Calculated properties

Calculations on valence-band holes in NaAu(SO4)2 (space group #14) with HSE06 with spin–orbit coupling (remark: The holes are so heavy that they may hop rather than move in bands, which the calculation assumes) yield a Seebeck coefficient (1e+18 cm⁻³ doping, 300 K) of 733 μV K⁻¹, a Seebeck coefficient (1e+19 cm⁻³ doping, 300 K) of 535 μV K⁻¹, a Seebeck coefficient (1e+20 cm⁻³ doping, 300 K) of 340 μV K⁻¹ and a Seebeck coefficient (1e+21 cm⁻³ doping, 300 K) of 158 μV K⁻¹. Experimentally, MgWO4 (P2/c) has a formation enthalpy of -345.2 kcal/mol (298 K). With vdW-DF2, we obtain for wolframite-type MgWO4 (space group P2/c) an enthalpy of formation of -2.82 eV atom⁻¹. Calculations on TiTaWGa (space group #216) with DFT-PBEsol (remark: doubtful: the average over energy may be far from the value at the Fermi level itself, and can even change the other way) yield an electronic density of states near the Fermi level (within about 0.2 eV) of 0.394 states/eV per atom. Calculations on Cs4EuSn3Se9 (space group #146) with r2SCAN+rVV10 yield a number of electrons in occupied 5p states per Cs atom of 6.0, a centre of gravity of the occupied Cs 5p states with respect to the top of the valence band of -9.78 eV, a number of electrons in occupied 5d states per Eu atom of 1.3, a number of electrons in occupied 4f states per Eu atom of 6.9, a centre of gravity of the occupied Eu 4f states with respect to the top of the valence band of -0.07 eV and a number of electrons in occupied 5s states per Sn atom of 1.3. With HSE06 with spin–orbit coupling, we obtain for InAs/In0.625Ga0.375As0.625Sb0.375 on InAs(001) a conduction band offset ΔEc (positive if lower in the first layer) of 0.247 eV, a valence band offset ΔEv (positive if lower in the second layer) of -0.293 eV, a computed Eg(first layer) of 0.300 eV and a computed Eg(second layer) of 0.254 eV. With DFT-r2SCAN, we obtain for Ca3Rh2Zn3 (space group #62) a NN Rh–Zn separation of 2.50 Å, a NN Ca–Zn separation of 2.94 Å and a NN Ca–Rh separation of 2.97 Å. Calculations on In5GaN6 (space group #157) with DFT (LDA) (remark: doubtful: it includes the strain energy of another functional's geometry) yield an enthalpy of formation of -0.29 eV atom⁻¹. With PBEsol+DMFT at 600 K, paramagnetic, we obtain for AlVO(BO3) (space group #62) a largest DMFT instantaneous on-site magnetic moment (z component) of 3.00 μB, a largest PM-state long-lived site magnetic moment along one axis calculated with DMFT of 2.92 μB and an Eg (DMFT, paramagnetic) of 2.1 eV. With BEEF-vdW, we obtain for 2H-tantalum disulphide (-1.5% [11-20] uniaxial strain) a wavenumber of the lowest-lying optical phonon at the Brillouin zone centre (negative if imaginary) of 12.17 cm-1. With DFT-r2SCAN, we obtain for Mo3Si4C7 (space group #160) (P = 7.5 GPa) (remark: doubtful: the average over energy may be far from the value at the Fermi level itself, and can even change the other way) an electronic density of states near the Fermi level (within about 0.4 eV) of 0.336 states/eV per atom. Calculations on a (100) slab of Y2RhAl4Ge2 (space group #139) (thickness t = 6.2 Å) with HISS yield an electronic density of states near the Fermi level (within about 0.2 eV) of 0.364 states/eV per atom. Calculations on InGeSbS (space group #156) (constrained to the InGeAsS lattice) with PET-OMAD-S+D3(BJ) (machine-learned potential) (remark: without LO-TO splitting) yield a highest-frequency Γ mode without LO–TO splitting of 291 cm-1. Calculations on S on O's site next to interstitial Cu in α-quartz SiO2 (space group P3221) with PBE0 (remark: S_O–Cu_i(+2) is lower with its parts further apart) yield an E(2+/+) - E_VBM of 1.70 eV. Calculations on Rb4CuAgP2 (space group #38) (2/2 SL) with DFT-r2SCAN yield a computed band gap of 1.31 eV. With DFT-r2SCAN, we obtain for LaMnCuSi2 (space group #119) an abs(CQ) for Mn of 17.1 MHz, a maximum manganese nuclear quadrupole resonance (NQR) frequency of 5.12 MHz, a main component Vzz of the EFG tensor at Cu of -0.05 ×10²¹ V/m², a copper electric field gradient (EFG) asymmetry parameter of 0.00, an abs(CQ) for Cu of 0.269 MHz and a maximum copper nuclear quadrupole resonance (NQR) frequency of 0.134 MHz. With r2SCAN+rVV10, we obtain for C14H32Gd2O28 (space group #2) a C45 of 0.1 GPa, a C46 of 1.5 GPa and a C56 of -0.1 GPa. With r2SCAN+rVV10, we obtain for Hg5In4Cl4 (space group #12) a D(EF) of 0.15 per eV per atom. With DFT-PBEsol, we obtain for Ir2CoRuSi2 (space group #156) an electronic density of states near the Fermi level (within about 0.4 eV) of 0.743 states/eV per atom. With r2SCAN+rVV10 with HSE06 band edges, we obtain for tetragonal Si3Ge(110) [diamond structure (100)] contacted by orthorhombic palladium monosilicide (011) (remark: this method failed a lab check: a barrier's change between two metals on one substrate) a ΦBn of 0.54 eV and a ΦBp of 0.29 eV. With DFT-r2SCAN, we obtain for Na3Cr2P3S12 (space group P21/c) a mean Bader atomic volume of sodium of 11.0 Å³, a mean Bader atomic volume of chromium of 9.8 Å³, a mean Bader atomic volume of phosphorus of 10.1 Å³ and a mean Bader atomic volume of sulfur of 31.6 Å³. In experiments on unstrained FeCo2Ga (Fm-3m), the saturation moment per atom is 1.292 μB. Calculations on Heusler FeCo2Ga (under biaxial strain of +0.8% in the (001) plane) with mBEEF yield a net magnetic moment μ of 1.26 μ_B/atom. Calculations on the point defect Cu_{Cd} in stannite copper cadmium tin selenide with r2SCAN with HSE06 band edges yield an E(0/−) - E_VBM of 0.04 eV and an E_CBM - E(0/−) of 0.57 eV. With DFT-r2SCAN, we obtain for SrZrO3 (strontium zirconium trioxide) (space group #62) (under biaxial strain of +2% in the (001) plane) a wavenumber of the lowest-lying optical phonon at the Brillouin zone centre (negative if imaginary) of 91.94 cm-1, an average high-frequency dielectric constant of 4.249 and a long-wavelength refractive index n∞ averaged over polarisation directions of 2.061. Calculations on a hexagonal carbon(0001)/hexagonal manganese arsenide (10-11) junction, coincidence cell 2 with r2SCAN+rVV10 yield an ideal work of separation (W_sep) of 0.543 J m-2, a shortest nearest-neighbor distance across the interface of 2.41 Å and a junction contact potential of 0.700 eV.